At the r2SCAN+U level, Rb2NaMnF6 (I4/mmm) shows a mean phonon frequency ⟨ω⟩ for Rb atoms of 88 cm^-1, a mean phonon frequency ⟨ω⟩ for Na atoms of 214 cm^-1, a mean phonon frequency ⟨ω⟩ for Mn atoms of 307 cm^-1 and a mean phonon frequency ⟨ω⟩ for F atoms of 253 cm^-1.
According to r2SCAN, Mg2ZrAg intermetallic (P4/mmm, no. 123) has a bulk elastic modulus of 69 GPa.
According to r2SCAN, BaRh2AsP (I4mm, no. 107) has a bulk elastic modulus of 88 GPa.
At the PBEsol level, the (101) surface of CaZn4Al2 (I4/mmm) (4.1 Å film) shows a surface formation energy of 1.02 J/m2.
According to r2SCAN, Ti3Si (P42/n) (at 600 K) has a heat-carrier mean free path (median) of 32 nm, a median velocity of the phonons responsible for heat conduction of 3.6 km/s and a median lifetime of heat-carrying phonons of 8.3 ps.
According to r2SCAN+rVV10 with HSE06 band edges, Fm-3m Ag(111) on I41/a ZrGeO4(001) (remark: this method failed a lab check: a barrier's change between two metals on one substrate) has an electron Schottky barrier of 1.15 eV and a hole Schottky barrier of 4.67 eV.
At the r2SCAN level, NbSb3O8 (Pc) (at 600 K) shows an ω at 50% κph accumulation (100 nm grains) of 68 cm^-1 and an ω at 90% κph accumulation (100 nm grains) of 329 cm^-1.
According to r2SCAN+rVV10 with HSE06 band edges, a sodium tetrafluoroaluminate (010)/indium tantalate (110) heterostructure has a valence band offset of the film with respect to the substrate of -2.69 eV and a conduction band offset of the film with respect to the substrate of 1.25 eV.
According to r2SCAN, PtBi2 on Si(111) has an interface energy E_int of 0.42 J/m2.
At the r2SCAN+U+rVV10 level, Mn2P4O13 (C2/c, no. 15) shows a Bader volume averaged over Mn sites of 8.4 Å³, a Bader volume averaged over P sites of 2.8 Å³ and a Bader volume averaged over O sites of 15.4 Å³.
According to CCSD(T) embedded in RPA+, Pd diffusing interstitially in 3C-silicon carbide (q=0) (remark: this method missed its lab check) has a 3D migration barrier of 2.11 eV.
At the r2SCAN level, CrPd2Cu2 intermetallic (C2/m, no. 12) shows a N(EF) of 0.41 per eV per atom.
At the r2SCAN level, CaAg3Al2 (Cmmm) shows a plasma frequency of 5.46 eV, a Fermi velocity vF (rms) of 8.37 ×10⁵ m/s, an interconnect figure of merit ρλ of 14.8 ×10⁻¹⁶ Ω m², an ωp,min of 4.93 eV, a maximum plasma frequency of 5.98 eV and a ρλ along the most favorable axis of 12.7 ×10⁻¹⁶ Ω m².
According to r2SCAN, RbAm(CO3)2 (C2/c, no. 15) has an enthalpy of formation of -2.14 eV atom⁻¹.
According to r2SCAN, Mg8In3 intermetallic (C2/m, no. 12) has a bulk elastic modulus of 44 GPa.
According to MGGAC, Pb4Hf3O10 (lead hafnium oxide) (I4/mmm, no. 139) has a me* of 0.41 m_e.
According to r2SCAN + spin-orbit coupling, holes in Ag5VS4F2 (Amm2, no. 38) (remark: The undoped crystal's own electrons and holes change the coefficient by 10 μV/K or more up to 10¹⁹ per cm³ at 600 K and up to 10²⁰ at 900 K, and the second set's often at heavier doping and lower temperature too. Those values hang on the gap, and on giving electrons and holes the same relaxation time. r2SCAN usually makes a gap too narrow. HSE06 gives these bands a gap of 1.10 eV) has a maximum power factor per unit relaxation time (PF/τ) at room temperature of 19 ×10¹⁰ W/(m K² s), a maximum power factor per unit relaxation time (PF/τ) at 600 K of 39 ×10¹⁰ W/(m K² s) and a maximum power factor per unit relaxation time (PF/τ) at 900 K of 56 ×10¹⁰ W/(m K² s).
At the r2SCAN+rVV10 level, SnB2TiO6 (R-3) shows an enthalpy of formation of -2.55 eV atom⁻¹.
According to r2SCAN, LuTc2SiC (Cmcm, no. 63) has a ρ_calc of 9.32 g cm⁻³, an energy above the lowest-energy combination of other phases of -11 meV/atom, a crystal binding energy relative to isolated atoms of 6.40 eV atom⁻¹ and a DOS at the Fermi level of 0.53 per eV per atom.
According to r2SCAN, Zr3S4 (zirconium sulfide) (Cmmm, no. 65) has a reflectance at 450 nm of 16 %, a reflectance at 550 nm of 56 %, a reflectance at 633 nm of 69 % and a reflectance at 650 nm of 71 %.
At the r2SCAN level, Hf4TiIn3 intermetallic (P4/mmm, no. 123) shows a V/N of 21.1 Å³/atom.
At the r2SCAN level, Ni5Cu2Ga2 intermetallic (C2/m, no. 12) shows a nickel 3d occupation number per atom of 8.9, an occupied Ni 3d band centre relative to EF of -1.77 eV, a copper 3d occupation number per atom of 9.7, an occupied Cu 3d band centre relative to EF of -3.27 eV, a gallium 4s occupation number per atom of 1.3 and an occupied Ga 4s band centre relative to EF of -7.56 eV.
According to HSE06, Ag2GaBSe4 (I-4, no. 82) has an enthalpy of formation of -0.37 eV atom⁻¹.
According to r2SCAN, Ti2CoIr2AgAl2 (P-4m2, no. 115) has a titanium 3d occupation number per atom of 2.9, an occupied Ti 3d band centre relative to EF of -2.63 eV, a cobalt 3d occupation number per atom of 7.8, an occupied Co 3d band centre relative to EF of -2.51 eV, an iridium 5d occupation number per atom of 8.1 and an occupied Ir 5d band centre relative to EF of -3.44 eV.
According to r2SCAN, TiO2(B) (C2/m) (remark: without LO-TO splitting) has a top zone-centre optical mode of 850 cm^-1. Experimentally, TiO2 (C2/m) has a highest zone-centre phonon of 857 cm⁻¹ (nanostructure, Raman spectroscopy).
At the r2SCAN+U shifted to the HSE06 gap level, TlFe(PO4)2 (C2/m, no. 12) shows a photon energy at which the direct absorption coefficient reaches 1 μm⁻¹ of 3.66 eV, a calculated energy difference ΔE (absorption onset minus band gap) of 0.35 eV, a photon energy at which the direct absorption coefficient reaches 10 μm⁻¹ of 4.02 eV, a direct absorption coefficient at 589 nm of 0.00 per μm and a photovoltaic efficiency limit of a 0.5 μm film from direct optical transitions of 0.7 %.
At the r2SCAN+rVV10 level, C28H32O4S2 (P-1, no. 2) shows a K/G of 2.07, a longitudinal sound velocity of 3.71 km/s, a transverse sound velocity of 2.01 km/s, an average acoustic velocity of 2.24 km/s, a Debye characteristic temperature of 321 K and a minimum lattice thermal conductivity κ_min of 0.99 W/m·K.
At the r2SCAN level, Ac4AuO7 (actinium gold oxide) (C2/m, no. 12) shows a calculated VBM–CBM gap of 0.00 eV.
According to the RPA on formation and cohesion (on r2SCAN's orbitals), Sb3O4F (P2/c) has an E_coh (RPA) of 3.91 eV atom⁻¹ and a RPA formation energy of -1.56 eV atom⁻¹.
At the r2SCAN level, Ti2CN (Fd-3m, no. 227) shows an elongation ratio of the Wulff shape of 1, a flatness of the equilibrium crystal shape of 1, a largest {hkl} Wulff area fraction of 100 %, a Wulff-averaged surface energy of 1.60 J/m2 and a formation energy of a 5 nm nanoparticle of -1.353 eV atom⁻¹.
According to HSE06, the (100) face of Fe3Al2 intermetallic (Fdd2, no. 43) (6.4 Å film) (remark: doubtful: the cells may differ in a second way, such as a distortion that only some of them made, so their differences needn't come from the stated change) has a mean density of states in a window of roughly ±0.2 eV centred on EF of 0.278 states/eV per atom, a spin polarization P close to the Fermi level of -11.01 % and a largest atomic spin magnetic moment of 3.141 Bohr magnetons.
At the HSE06 level, CuInF6 (R-3) shows a calculated smallest direct band-gap energy Eg,dir of 4.06 eV.